Calculated properties

Task: estimate the PBE result for BaEuGd₂O₅ in Cmcm.
Answer: magnetic moment 0.8 μB per atom

Task: estimate the r2SCAN result for ordered Cd₀.₅Zn₀.₅GeO₃ in Pbca.
Answer: calculated bandgap energy 2.4 eV

Task: estimate the r2SCAN+rVV10 result for HgSe (mercury selenide) in I4₁/acd.
Answer: volumetric mass density 8.31 g/cm3, ΔE vs. competing phases 61 meV/atom and atomization energy per atom 1.91 eV atom⁻¹
In experiments on HgSe (F-43m), the cohesive energy is 80 kcal/mol. In experiments on HgSe (cubic, F-43m), the density is 8.26 g/cm³.

Q: What does r2SCAN+rVV10 give for Cs₂HgCl₄ (cesium tetrachloromercurate) in I4/mmm?
A: The ΔE_f is -1.7 eV atom⁻¹.

Q: What does r2SCAN+U give for Tl₂CuCrBr₆ in Fm3̄m?
A: The magnetic moment is 0.0 μB per atom.

Task: estimate the PBE result for AgNO3 in R-3c (on the lattice of NaNO3).
Answer: calculated bandgap energy 1.5 eV

Q: What does PBE give for RhGa3 in Cmcm?
A: The incompressibility is 99 GPa.

Q: What does r2SCAN give for ThAuIn in P6₃mc?
A: The ΔE_f is -0.7 eV atom⁻¹.

Task: estimate the r2SCAN+U result for NaNiF₃ (sodium nickel fluoride) in Cmcm.
Answer: volumetric mass density 4.18 g/cm3

Task: estimate the PBE result for BaHfCl₆ in R3̄.
Answer: magnetic moment 0.0 μB per atom

Task: estimate the r2SCAN result for BaThI₆ in R3.
Answer: calculated minimum direct band gap 3.50 eV

Task: estimate the r2SCAN result for SrSc3P3 in Pmma.
Answer: ΔE_f -1.4 eV atom⁻¹

Task: estimate the r2SCAN result for LiTaO₃ (lithium tantalate) in Pnna.
Answer: volumetric mass density 7.08 g/cm3, ΔE vs. competing phases 36 meV/atom and atomization energy per atom 6.52 eV atom⁻¹
Experiment gives LiTaO3 (R3c) a density of 7.5 g/cm³ (single crystal).

Task: estimate the r2SCAN with spin-orbit coupling result for ordered CdI₀.₅Br₀.₅ in P3m1.
Answer: valence-band-edge spin splitting calculated with r²SCAN 19 meV, α_R (VBM, r2SCAN) 0.13 eV Å, single-axis spin fraction at the valence band edge in r²SCAN 50 %, overall single-axis fraction of the VBM spin texture (r2SCAN) 50 % and CBM spin splitting (r2SCAN) 3 meV

Task: estimate the r2SCAN result for InSn₂Cl₅ in P2₁/c.
Answer: magnetic moment 0.0 μB per atom

Task: estimate the rev-vdW-DF2 result for HgICl in Cm.
Answer: cell volume per atom 35 Å³/atom

Q: What does r2SCAN give for Li₈Tc₆O₂₅ in P1?
A: The cell volume per atom is 12 Å³/atom.

Q: What does r2SCAN give for Rb₂PdF₆ in Fm3̄m?
A: The self-trapping energy E_ST of a hole is 0.89 eV and the hole polaron level above the VBM is 1.89 eV.

Q: What does r2SCAN give for TaNiP₂ in Pnma?
A: The ΔE_f is -0.5 eV atom⁻¹.

Task: estimate the PBEsol result for sphalerite-type cadmium selenide (+1% biaxial strain in the (001) plane).
Answer: hole conductivity effective mass (directional harmonic mean) 0.121 m_0, Voigt–Reuss–Hill shear modulus 15.51 GPa, Young's modulus (Voigt–Reuss–Hill average) 42.15 GPa, strain energy E_s 0.657 meV/atom and mean in-plane stress (negative in compression) 0.417 GPa
In experiments on CdSe (F-43m), the Young's modulus is 53 GPa (film, on GaSb (211)B substrate, nanoindentation). In experiments on unstrained CdSe (P63mc), the hole mass is 0.6 m_e (density-of-states) and the shear modulus is 15.29 GPa (polycrystal, 295 K, from pulse-echo speeds of sound).

Task: estimate the HSE06 result for NeSrTa₂O₆ in Amm2.
Answer: calculated bandgap energy 4.0 eV

Q: What does r2SCAN give for YUPb₆ in P4/mmm?
A: The volumetric mass density is 11.32 g/cm3, the ΔE vs. competing phases is 7 meV/atom, the atomization energy per atom is 3.56 eV atom⁻¹ and the D(E_F) is 0.64 per eV per atom.

Q: What does r2SCAN+rVV10 give for Cs₂SrBr₄ in I4/mmm?
A: The maximum Brillouin figure of merit n⁷p²/(ρv) is 263.2 10⁻⁹ m² s/kg, the orientation-averaged dn/dp is 29.25 10⁻³ per GPa and the largest longitudinal-mode acousto-optic figure of merit is 23.4 10⁻¹⁵ s³/kg.

Task: estimate the r2SCAN+rVV10 result for Ba₅Sb₄ in Cmce.
Answer: magnetic moment 0.0 μB per atom